[DFT (r2SCAN)] GdBi (P4/mmm): maximum on-site magnetic moment = 7.39 μB, magnetic polarization J = 1.51 T, magnitude of the spin polarization at the Fermi level = 35 %, energy by which FM order is favored over the best competing order = 20 meV per magnetic atom
[r2SCAN + spin-orbit coupling] K2MnSn3O8 (No. 160): MAE per unit volume = 0.018 MJ/m³, magnetocrystalline anisotropy energy = 0.025 meV per magnetic atom
[DFT (r2SCAN)] Ba3Au2Ga4 (No. 12) (remark: metallic, and in good metals electrons carry most of the heat): Pugh's ratio B/G = 2.48, P-wave velocity V_P = 3.17 km/s, speed of sound (transverse waves) = 1.62 km/s, average sound speed v_avg = 1.82 km/s, θ_Debye = 177 K, glass limit of κ_lat = 0.38 W m⁻¹ K⁻¹
[DFT (r2SCAN)] GaTi3VSe8 (R3m): plasma frequency ω_p = 0.67 eV, square root of the mean-square Fermi velocity = 1.41 ×10⁵ m/s, interconnect figure of merit ρλ = 168 ×10⁻¹⁶ Ω m², smallest intraband plasma frequency = 0.58 eV, highest plasma frequency ω_p in any direction = 0.71 eV, best-axis ρλ = 155 ×10⁻¹⁶ Ω m²
[DFT (r2SCAN)] Cd2Mg2SeTe3 (No. 156): unit-cell parameter a = 4.520 Å, length of lattice vector c = 14.77 Å, theoretical density = 4.673 g/cm3, average nearest-neighbor distance = 2.747 Å, minimum distance from Se to its nearest neighbors = 2.660 Å, distance from Se to its farthest first-shell neighbor = 2.682 Å
[r2SCAN+rVV10] SnSeTe (No. 164), on the lattice of TiSeTe: lowest zone-center optical phonon frequency (negative if imaginary) = 31.71 cm⁻¹
[hybrid DFT (HSE06)] C15H9F3O2 (No. 4): calculated minimum direct band gap = 4.07 eV, calculated E_gap with SO coupling = 4.03 eV
[r2SCAN+rVV10] Hg3As2Br2 (No. 2): Hg 5d PDOS per atom integrated over occupied states = 9.9, Hg 5d-band center vs. VBM (occupied states) = -6.82 eV, As 4s PDOS per atom integrated over occupied states = 1.8, As 4s-band center vs. VBM (occupied states) = -10.46 eV, As 4p PDOS per atom integrated over occupied states = 3.7, As 4p-band center vs. VBM (occupied states) = -2.74 eV
[DFT (r2SCAN)] SrPtZnSi2 (No. 119): formation energy per atom = -0.66 eV per atom
[r2SCAN+rVV10] Ba2Mn2Sb2O (No. 194), Mössbauer signal from 121Sb nuclei: chemical isomer shift of antimony with respect to InSb = 1.65 mm/s, eQV_zz(Sb) = 3.82 mm/s, electric field gradient V_zz at Sb = -8.72 ×10²¹ V/m², Sb quadrupolar asymmetry parameter η_Q = 0.01
[r2SCAN+rVV10] Hg0.491Mg0.509S (No. 216), statistically disordered mixed crystal: formation energy per atom = -0.93 eV per atom
[r2SCAN+rVV10] Sr2DyMoO6 (No. 14): formation energy per atom = -3.13 eV per atom
[DFT (r2SCAN)] tetragonal CsAuBr3 perovskite (No. 139): E_g (r2SCAN, no SOC) = 0.42 eV; vs observed: band gap 1.6 eV (optical measurement)
[r2SCAN+rVV10] 1T'-MoTe2, neutral Mo vacancy, site 2e at 0.18 0.25 0.49, Mo-rich: formation energy = 2.57 eV
[DFT-PBEsol] Pt3PdSi2 (No. 21): mean atomic volume = 15.2 Å3/atom
[DFT (r2SCAN)] RhPd2Bi4 (No. 12): Bi 6p PDOS per atom integrated over occupied states = 3.1, barycentre of the filled part of the Bi 6p band referenced to the Fermi energy = -3.10 eV
[r2SCAN + spin-orbit coupling] ordered Cd0.8Zn0.2O (No. 160), p-type conduction (remark: The undoped crystal's own electrons and holes change the coefficient by 10 μV/K or more up to 10¹⁹ per cm³ at 300 K, up to 10²⁰ at 600 K and up to 10²⁰ at 900 K, and the second set's often at heavier doping and lower temperature too. Those values, of which some even have their sign reversed, hang on the gap, and on giving electrons and holes the same relaxation time. r2SCAN usually makes a gap too narrow): maximum S²σ/τ at 300 K for abs(S) ≥ 100 μV/K = 7.6 ×10¹⁰ W/(m K² s)
[DFT (r2SCAN)] Ag2ZrTeO6 (No. 225): E_g (r2SCAN, no SOC) = 2.27 eV
[DFT-PBEsol] MnGeS4 (No. 12) (remark: doubtful: it includes the strain energy of another functional's geometry): formation energy per atom = -0.46 eV per atom
[DFT (r2SCAN)] Mg5Ga2Sn2 (No. 64): electric field gradient V_zz at Ga = -2.21 ×10²¹ V/m², Ga quadrupolar asymmetry parameter η_Q = 0.64, magnitude of e²qQ/h at the Ga site = 9.12 MHz, position of the highest-frequency peak in the gallium NQR spectrum = 4.86 MHz, electric field gradient V_zz at Sn = -16.9 ×10²¹ V/m², Sn quadrupolar asymmetry parameter η_Q = 0.38
[DFT (LDA)] RuGa2 (Fddd) (remark: doubtful: the gap is so narrow that the bands may be crossed or inverted): calculated minimum direct band gap = 1.075 eV
[HSE06 + spin-orbit coupling] Cd4TeSe2S (No. 121): intrinsic thermopower at 900 K with a scattering rate proportional to the density of states = -804 uV/K
[optPBE-vdW] IrSF (P3m1), at 2 GPa: lowest zone-center optical phonon frequency (negative if imaginary) = 223.4 cm⁻¹
[hybrid DFT (HSE06)] Sc2GeO5 (No. 15): electronic dielectric constant = 3.44, n = 1.85, birefringence = 0.018, sub-bandgap reflectance = 0.090, electronic dipole polarizability = 10.9 Å³ per formula unit
[r2SCAN+rVV10] Ir3S8 (R-3), (02-21) surface: E_vac − E_VBM = 6.03 eV
[PET-MAD-S 1.6 (machine-learned potential)] GaB4N3P2 (No. 44): mean atomic volume = 9.4 Å3/atom
[DFT (r2SCAN)] Zr5Rh2In4 (No. 55), neutral In vacancy, site 4h at 0.2 0.57 0.5, In-rich (remark: ends as Rh on In's site beside a vacancy of Rh): formation energy = 2.37 eV
[r2SCAN + spin-orbit coupling] CoNi2Rh (No. 119): orbital moment μ_L of Co for spins parallel to the c axis = 0.082 μB, Co orbital magnetic moment (spin quantization axis along a) = 0.079 μB
[r2SCAN + spin-orbit coupling] Sr2SnSbP (No. 11), p-type conduction (remark: The undoped crystal's own electrons and holes change the coefficient by 10 μV/K or more up to 10¹⁸ per cm³ at 600 K and up to 10¹⁹ at 900 K, and the second set's often at heavier doping and lower temperature too. Those values, of which some even have their sign reversed, hang on the gap, and on giving electrons and holes the same relaxation time. r2SCAN usually makes a gap too narrow. HSE06 gives these bands a gap of 0.83 eV): Seebeck coefficient S at T = 600 K and doping concentration 1e+18 cm⁻³ = 545 uV/K, Seebeck coefficient S at T = 600 K and doping concentration 1e+19 cm⁻³ = 466 uV/K, Seebeck coefficient S at T = 600 K and doping concentration 1e+20 cm⁻³ = 268 uV/K, Seebeck coefficient S at T = 600 K and doping concentration 1e+21 cm⁻³ = 69 uV/K
[hybrid DFT (HSE06)] bronze-phase TiO2: calculated minimum direct band gap = 4.65 eV, theoretical density = 3.75 g/cm3, signed distance to the hull of all other phases (positive above) = -159 meV/atom; vs observed: density 3.73 g/cm³ (TiO2(B), monoclinic); TiO2 (anatase, I41/amd): smallest direct gap 3.98 eV (experiment quoted from earlier work)
[r2SCAN+U] Mg3MnO2(BO3)2 (No. 12): net spin moment = 0.21 Bohr magnetons per atom
[r2SCAN+rVV10 shifted to the HSE06 gap] ZnGe2F6 (C2/c): RI (long-wavelength limit) = 1.57, electronic dielectric constant = 2.46, index of refraction at 589 nm = 1.59, optical anisotropy Δn in the long-wavelength limit = 0.023, birefringence Δn at 589 nm = 0.029, ν_d = 34